DFT results

## MgCaSi [Pnma, no. 62]
r2SCAN meta-GGA results
calculated band gap: 0.16 eV
observed: band gap = 0.26 eV (photoemission)